Simulation summary

| crystal | space group | case | functional | remark | atomic volume [A^3/atom] | lab value |
|---|---|---|---|---|---|---|
| monoclinic Be₂Si₂P₃Sb | C2 | - | GGA-PBEsol | - | 18.2 | - |
| tetragonal CaCuMg₃₀O₃₂ | P4/mmm | - | r2SCAN+U | - | 9.4 | - |
| triclinic Pb₂V₂O₅(SeO₃)₂ | P1̄ | - | RPBE | it relaxed far from the starting structure | 21.2 | volume 14.04 Å³/atom (293 K, diffraction) |
| rhombohedral Mn₃PdF₈ | R3̄ | - | r2SCAN+U | - | 12.1 | - |
| rhombohedral Sr₂Au₁₅In₂ | R3̄m | - | r²SCAN | - | 20.4 | - |
| monoclinic Co₃Si₄ | C2/m | - | r²SCAN | - | 12.4 | - |
| TlSe-type In₀.₅Ga₀.₅Se | I4/mcm | - | GGA-PBEsol | - | 24.5 | - |
| stannite Cu2HgSnSe4 | I-42m | +1% uniaxial strain along [110] | SevenNet-l3i5+D3(BJ) (machine-learned potential) | - | 24.6 | unstrained Cu2HgSnSe4 (I-42m): volume 24.25 Å³/atom (diffraction) |
| hexagonal Ti₂GaN | P6₃/mmc | - | r²SCAN | - | 12.9 | - |
| orthorhombic Y₂TeSe₂ | Immm | - | HSE06+D3 | - | 30.2 | - |
| tetragonal NbCoPd₄ | P4/nmm | - | r²SCAN | - | 14.7 | - |
| V6Ni16Si7 | Fm-3m | - | r²SCAN | - | 11.5 | - |
| rhombohedral Ca₂RhCu₃ | R3̄m | - | r²SCAN | - | 16.8 | - |
| Cs3AcPu2Te6 | C2/m | - | r2SCAN+rVV10 | - | 42.4 | - |
| triclinic barium pyrovanadate (Ba₂V₂O₇) | P1̄ | - | r²SCAN | - | 16.1 | - |
| Cs2CuP | Cmcm | - | r2SCAN+rVV10 | - | 31.8 | - |